Computed values

eringaite (calcium scandium silicate) was studied in an estimate of Ce³⁺'s light (PBEsol ΔSCF and a learned potential's force constants, scaled to measurement), where its estimated energy of Ce³⁺'s 5d-4f emission equals 2.36 eV.
Within an estimate of Ce³⁺'s light (r²SCAN+U ΔSCF and a learned potential's force constants, scaled to measurement), CsSrI3 in Cmcm is found to have an estimated energy of Ce³⁺'s 5d-4f emission of 3.08 eV.